Computed values

Q: What does PBEsol+DMFT give for TiNiFe2Ir2Al2 [P-4m2] (remark: not the ground state)?
A: The linear specific heat coefficient γ is 40.064 mJ/(mol K²).

Task: estimate the PBEsol+DMFT result for YFeIrSi₂ [No. 119] (-1% biaxial strain in the (001) plane).
Answer: linear specific heat coefficient γ 6.445 mJ/(mol K²)

Task: estimate the PBEsol+DMFT result for TiCu₂Pd [No. 123].
Answer: linear specific heat coefficient γ 29.324 mJ/(mol K²)

Q: What does PBEsol+DMFT give for TaV₂ [No. 65] (+1.6% uniaxial strain along [100])?
A: The linear specific heat coefficient γ is 16.047 mJ/(mol K²).

Q: What does PBEsol+DMFT give for MgZrIrCo [No. 216]?
A: The linear specific heat coefficient γ is 2.788 mJ/(mol K²).

Task: estimate the PBEsol+DMFT result for corundum-type dititanium trioxide (Ti2O3).
Answer: linear specific heat coefficient γ 6.845 mJ/(mol K²)

Task: estimate the PBEsol+DMFT result for niobium digermanide (NbGe2) [No. 139].
Answer: linear specific heat coefficient γ 2.298 mJ/(mol K²)
In experiments on NbGe2 (P6222), the Sommerfeld coefficient is 7.35 mJ/(mol K²) (by heat capacity, on a single crystal).

Q: What does PBEsol+DMFT give for Nb₄Mn₃Fe [No. 47]?
A: The linear specific heat coefficient γ is 21.312 mJ/(mol K²).

Q: What does PBEsol+DMFT give for SrNi₃ [No. 166]?
A: The linear specific heat coefficient γ is 32.196 mJ/(mol K²).

Q: What does PBEsol+DMFT give for Ca₂FeRu₃Si₂P₂ [No. 5]?
A: The linear specific heat coefficient γ is 16.42 mJ/(mol K²).

Task: estimate the PBEsol+DMFT result for CoAl₃ [No. 194] (+2.25% uniaxial strain along [0001], other dimensions held).
Answer: linear specific heat coefficient γ 1.996 mJ/(mol K²)

Task: estimate the PBEsol+DMFT result for Rh2MoWO10 [Pmm2].
Answer: linear specific heat coefficient γ 13.02 mJ/(mol K²)

Task: estimate the PBEsol+DMFT result for VFe₂Pt₂ [No. 12] (-2% uniaxial strain along [010]).
Answer: linear specific heat coefficient γ 53.05 mJ/(mol K²)

Q: What does PBEsol+DMFT give for W₃Mo [No. 63]?
A: The linear specific heat coefficient γ is 4.256 mJ/(mol K²).

Q: What does PBEsol+DMFT give for SrMo₂Si₂C [No. 123]?
A: The linear specific heat coefficient γ is 8.880 mJ/(mol K²).

Q: What does PBEsol+DMFT give for W₂Co₃Cu [No. 166] (on the lattice of Nb2Co3Cu)?
A: The linear specific heat coefficient γ is 34.914 mJ/(mol K²).